{"compound": "TiCo2Zn3", "space_group": "Cmmm", "method": "PBEsol+DMFT", "Sommerfeld coefficient [mJ/(mol K²)]": 21.924}
{"compound": "HfZrV₂C₂N₂", "space_group": "C2/m", "method": "PBEsol+DMFT", "Sommerfeld coefficient [mJ/(mol K²)]": 25.520}
{"compound": "TaCo", "space_group": "P4/nmm", "method": "PBEsol+DMFT", "Sommerfeld coefficient [mJ/(mol K²)]": 9.200}
{"compound": "Sc₃Ag₃VS₈", "space_group": "R3̄m", "method": "PBEsol+DMFT", "Sommerfeld coefficient [mJ/(mol K²)]": 63.99}
{"compound": "Fe₅Al₂C₃", "space_group": "R3̄m", "method": "PBEsol+DMFT", "Sommerfeld coefficient [mJ/(mol K²)]": 76.21}
{"compound": "RuBiO₄", "space_group": "P2₁/c", "system": "(001) facet, 3.7 Å thick film", "method": "PBEsol+DMFT", "Sommerfeld coefficient [mJ/(mol K²)]": 7.158}
{"compound": "Zr₂Ni₂Sn", "space_group": "Cmmm", "system": "under biaxial strain of +1.5% in the (010) plane, other dimensions fixed", "method": "PBEsol+DMFT", "Sommerfeld coefficient [mJ/(mol K²)]": 8.220}
{"compound": "VSnS3Se", "space_group": "Ima2", "system": "+2% biaxial strain in the (001) plane", "method": "PBEsol+DMFT", "Sommerfeld coefficient [mJ/(mol K²)]": 26.298}
{"compound": "Ti₂SiPTe₂", "space_group": "P4̄m2", "method": "PBEsol+DMFT", "Sommerfeld coefficient [mJ/(mol K²)]": 5.664}
{"compound": "HfRh2Ni", "space_group": "P4/mmm", "method": "PBEsol+DMFT", "Sommerfeld coefficient [mJ/(mol K²)]": 13.176}
{"compound": "Mn9CoPt2", "space_group": "P-3m1", "method": "PBEsol+DMFT", "remark": "not the ground state", "Sommerfeld coefficient [mJ/(mol K²)]": 108.35}
{"compound": "CoPdS3", "space_group": "R3c", "method": "PBEsol+DMFT", "Sommerfeld coefficient [mJ/(mol K²)]": 10.230}
{"compound": "Sr₂NiCuP₂", "space_group": "P6̄m2", "system": "(112̄0) facet, 7.9 Å thick film", "method": "PBEsol+DMFT", "Sommerfeld coefficient [mJ/(mol K²)]": 23.592}
{"compound": "NbAgGa2", "space_group": "P4/mmm", "method": "PBEsol+DMFT", "Sommerfeld coefficient [mJ/(mol K²)]": 2.648}
{"compound": "Ti₂Au", "space_group": "I4/mmm", "method": "PBEsol+DMFT", "Sommerfeld coefficient [mJ/(mol K²)]": 3.312}
{"compound": "ZrTiIr6", "space_group": "Fm-3m", "system": "-1.6% uniaxial strain along [001]", "method": "PBEsol+DMFT", "Sommerfeld coefficient [mJ/(mol K²)]": 12.160}
{"compound": "CrFe₅Pd₂", "space_group": "I4/mmm", "method": "PBEsol+DMFT", "Sommerfeld coefficient [mJ/(mol K²)]": 119.44}
{"compound": "La₃NiAl₃Ge₂", "space_group": "P6̄2m", "method": "PBEsol+DMFT", "Sommerfeld coefficient [mJ/(mol K²)]": 11.052}
{"compound": "Ta4TiN5", "space_group": "P-6m2", "method": "PBEsol+DMFT", "Sommerfeld coefficient [mJ/(mol K²)]": 7.93}
{"compound": "D1a WNi₄", "method": "PBEsol+DMFT", "Sommerfeld coefficient [mJ/(mol K²)]": 13.755}
{"compound": "TaRhPt", "space_group": "P6₃/mmc", "method": "PBEsol+DMFT", "Sommerfeld coefficient [mJ/(mol K²)]": 4.860}
{"compound": "Mn2AlB2 MAB phase", "space_group": "Cmmm", "system": "-2% uniaxial strain along [100]", "method": "PBEsol+DMFT", "Sommerfeld coefficient [mJ/(mol K²)]": 21.620}
{"compound": "niobium diarsenide (NbAs2)", "space_group": "C2/m", "method": "PBEsol+DMFT", "Sommerfeld coefficient [mJ/(mol K²)]": 0.552, "lab value": "Sommerfeld coefficient 0.45 mJ/(mol K²) (from the specific heat, on a single crystal)"}
{"compound": "Hf₆FeCo₂N₆", "space_group": "Fmmm", "method": "PBEsol+DMFT", "Sommerfeld coefficient [mJ/(mol K²)]": 30.48}